Simulation summary

Q: What does DFT (PBEsol) give for InAl₅P₃N₃ [P3m1] (remark: without LO-TO splitting)?
A: The top optical phonon is 707 cm-1.

Task: estimate the r2SCAN with HSE06 band edges result for Nᵢ in Ba₂VN₃ [Cmce] (remark: further charges may be stable).
Answer: zero phonon line (hole capture at charge -1) 1.73 eV, relaxation energy (hole capture at charge -1) 0.55 eV, mean phonon energy (hole capture at charge -1) 85 meV, classical barrier to nonradiative capture (hole capture at charge -1) 0.64 eV, emission peak if radiative (hole capture at charge -1) 1.18 eV and emission width at 300 K (hole capture at charge -1) 0.53 eV

Task: estimate the DFT (r2SCAN) result for Pd3Cu2Ag3 [Immm].
Answer: electrons per atom (filled shells, Pd 4d) 9.5, band centre from the Fermi level (filled shells, Pd 4d) -2.18 eV, electrons per atom (filled shells, Cu 3d) 9.8, band centre from the Fermi level (filled shells, Cu 3d) -2.19 eV, electrons per atom (filled shells, Ag 4d) 9.8 and band centre from the Fermi level (filled shells, Ag 4d) -4.50 eV

Task: estimate the r2SCAN+U + SOC result for CB electrons in Na₂NiO₂ [Cmc2₁].
Answer: Seebeck coefficient at 600 K (doping 1e+18 per cm³) -838 μV/K, Seebeck coefficient at 600 K (doping 1e+19 per cm³) -640 μV/K, Seebeck coefficient at 600 K (doping 1e+20 per cm³) -441 μV/K and Seebeck coefficient at 600 K (doping 1e+21 per cm³) -243 μV/K

Q: What does r2SCAN with HSE06 band edges give for O_F in NaVO₂F₂ [P2₁] (2a site (0.12, 1.0, 0.89), most favorable growth conditions for the defect)?
A: The formation energy with Fermi level in mid gap is 1.41 eV.

Task: estimate the hybrid DFT (HSE06) result for EuCuAs [I41md].
Answer: net moment 2.33 μB/atom
In the lab, EuCuAs (hexagonal BeZrSi-type, P63/mmc) shows a saturation moment per atom of 2.353 μB (single crystal, in a saturating field, 2 K, magnetometry).

Q: What does DFT (r2SCAN) give for Y8GeAs3Se4 [R-3m]?
A: The colour CIELAB (L*) is 57, the colour CIELAB (a*) is 3, the colour CIELAB (b*) is -6 and the colour CIELAB (C*) is 7.

Task: estimate the r2SCAN+rVV10 result for Sr₂AuTe [Cmcm].
Answer: interband ε2 (0.5 eV) 4.6, interband ε2 (0.75 eV) 3.0, interband ε2 (1 eV) 2.8, interband ε2 (1.25 eV) 2.3, interband ε2 (1.5 eV) 1.5 and interband ε2 (2 eV) 2.2